Simulation summary

SrCuSb (space group P63/mmc); r²SCAN+rVV10; ratio of bulk modulus to shear modulus 1.40; longitudinal wave speed cL 4.30 km s⁻¹; transverse wave speed cT 2.60 km s⁻¹; mean sound velocity vm 2.88 km s⁻¹; ΘD 290 K; κ_min 0.61 W/(m·K) [experiment: longitudinal speed of sound = 4.24 km/s (at room temperature, by ultrasonic pulses, on a polycrystal), transverse speed of sound = 2.5 km/s (polycrystal, 295 K, ultrasonic pulse), mean speed of sound = 2.8 km/s (polycrystal, 99% dense, 295 K, sing-around ultrasonics), Debye temperature = 279 K (polycrystal, from elastic constants, from room-temperature ultrasonic sound velocities)]
BaPd3As (space group P4/nmm); r²SCAN; bare intraband plasma frequency ħω_p 2.90 eV; lowest-energy plasmon 11.93 eV; opaque-surface solar absorptance α_sol 53 %; fraction of daylight transmitted by a 10-nm-thick film 32 %; spectral width of the indefinite-permittivity range 0.00 eV; mean imaginary dielectric constant ε₂ due to interband transitions at wavelengths of 800 to 2500 nm 19
LaPt3Ge2 (space group P6_3/mmc); r²SCAN; real dielectric function ε1(633 nm) -1.7; ε″(633 nm) 12
La2CoGeO6 (space group R-3); r²SCAN+U; electron effective mass 18.00 mₑ
FePd5 (space group P-62m); SevenNet-l3i5 (machine-learned potential); formation enthalpy -0.04 eV per atom
C10H6BrNO2 (space group P-1); r²SCAN+rVV10; shortest C–H bond length 1.08 Å; first-neighbor distance r(C–C) 1.22 Å; shortest O–N bond length 1.23 Å; shortest C–Br bond length 1.87 Å
Sr3CrSb2O9 (space group P-3m1); HSE; maximum absolute local magnetic moment on Cr (atomic-sphere integration) 2.63 μ_B
YNi3Zn2 (space group Cmmm); r²SCAN; shear modulus 59.9 GPa; Young's modulus of elasticity 156 GPa; Poisson ratio (ν) 0.30; theoretical density 7.64 g/cm3; inverse volume compressibility 133 GPa; universal anisotropy 0.11
MgGa2O4 (space group P4122), holes; r²SCAN+SOC; largest ratio of power factor to scattering time at room temperature 22 ×10¹⁰ W/(m K² s); largest ratio of power factor to scattering time at 600 K 38 ×10¹⁰ W/(m K² s); largest ratio of power factor to scattering time at 900 K 41 ×10¹⁰ W/(m K² s)
TiPd12Cu3 (space group P4/mmm); r²SCAN; reflectivity (450 nm) 60 %; reflectivity (550 nm) 64 %; reflectivity (633 nm) 69 %; reflectivity (650 nm) 69 %
HfCuSn (space group P6_3mc); r²SCAN; slope of ω(P) for the highest-energy phonon 3.9 cm-1/GPa; −∂ln ν/∂ln V for the topmost phonon mode 2.10; minimum phonon Gruneisen parameter with a low-frequency cutoff of 50 cm-1 -0.5; K0 112 GPa
A15 Nb3Au; DFT-LDA; net spin moment 0.00 Bohr magnetons per atom
Ca2ScAlSe5 (space group Cmc2_1); r²SCAN; elastic stiffness constant C44 24.2 GPa; elastic stiffness constant C55 30.2 GPa; elastic stiffness constant C66 28.0 GPa
Ti2FeNiSb2 (space group R3m), holes in the valence band; r²SCAN+SOC (remark: The undoped crystal's own electrons and holes change the coefficient by 10 μV/K or more up to 10¹⁹ per cm³ at 900 K, and the second set's often at heavier doping and lower temperature too. Those values hang on the gap, and on giving electrons and holes the same relaxation time. HSE06 gives these bands a gap of 1.50 eV); Seebeck coefficient at 900 K and a carrier concentration of 1e+18 cm⁻³ 338 uV/K; Seebeck coefficient at 900 K and a carrier concentration of 1e+19 cm⁻³ 591 uV/K; Seebeck coefficient at 900 K and a carrier concentration of 1e+20 cm⁻³ 424 uV/K; Seebeck coefficient at 900 K and a carrier concentration of 1e+21 cm⁻³ 236 uV/K
AgAuIn4 (space group P-3m1), (4,4) superlattice; HSE; formation enthalpy -0.06 eV per atom
Ag2CrF6 (space group P-1); r²SCAN+U; ratio of bulk modulus to shear modulus 4.04; longitudinal wave speed cL 3.13 km s⁻¹; transverse wave speed cT 1.35 km s⁻¹; mean sound velocity vm 1.52 km s⁻¹; ΘD 191 K; κ_min 0.57 W/(m·K)